DFT results

Ca3K2Si3O10 in C2/c by r²SCAN (remark: without LO-TO splitting) → top optical phonon 1078 cm⁻¹
Ga4InP2As3 in I-4m2 by MACE-MPA-0 (machine-learned potential) (remark: without LO-TO splitting) → top optical phonon 343 cm⁻¹
MgCd2HgTe4 in P-42m, at 1 GPa by r²SCAN (remark: without LO-TO splitting) → top optical phonon 256 cm⁻¹
NaGeO6I in P312 by r²SCAN (remark: without LO-TO splitting) → top optical phonon 720 cm⁻¹
InSe (indium monoselenide) in Pmmn by r2SCAN+rVV10 (remark: without LO-TO splitting) → top optical phonon 240 cm⁻¹ [experiment: InSe (gamma (layered), R3m): highest zone-centre phonon = 227 cm⁻¹ (Raman)]
Ru-Rh-Co compound RuRh4Co5 in P4/mmm by r²SCAN (remark: without LO-TO splitting) → top optical phonon 246 cm⁻¹
Sr3TeS6 in C2/m by SevenNet-0 (machine-learned potential) (remark: without LO-TO splitting) → top optical phonon 316 cm⁻¹
NaSb3O4Br2 in Amm2 by GGA-PBEsol (remark: without LO-TO splitting) → top optical phonon 546 cm⁻¹
HfSi4C3Ge2 in Cm by GGA-PBEsol (remark: without LO-TO splitting) → top optical phonon 841 cm⁻¹
lithium iridium bismuth oxide (LiIrBi2O6) in R3, -1.2% (11-20) biaxial strain by GGA-PBEsol (remark: without LO-TO splitting) → top optical phonon 631 cm⁻¹
GaCuSTe in I2_12_12_1 by PET-MAD-S 1.6 (machine-learned potential) (remark: without LO-TO splitting) → top optical phonon 304 cm⁻¹
Y4Si5Ge3 in C2 by SevenNet-l3i5 (machine-learned potential) (remark: without LO-TO splitting) → top optical phonon 410 cm⁻¹
C2H7N3O2 in P-1, at 3 GPa by rVV10 (remark: without LO-TO splitting) → top optical phonon 3184 cm⁻¹
praseodymium aluminum hydride (PrAlH6) in R-3m by r²SCAN (remark: has imaginary modes; without LO-TO splitting) → top optical phonon 1713 cm⁻¹
Cu2AgPS4 in Pmn2_1, uniaxially strained by +2.4% along [010] by r²SCAN (remark: without LO-TO splitting) → top optical phonon 498 cm⁻¹
triclinic CaGe2O5, -1% (100) biaxial strain by GGA-PBEsol (remark: without LO-TO splitting) → top optical phonon 858 cm⁻¹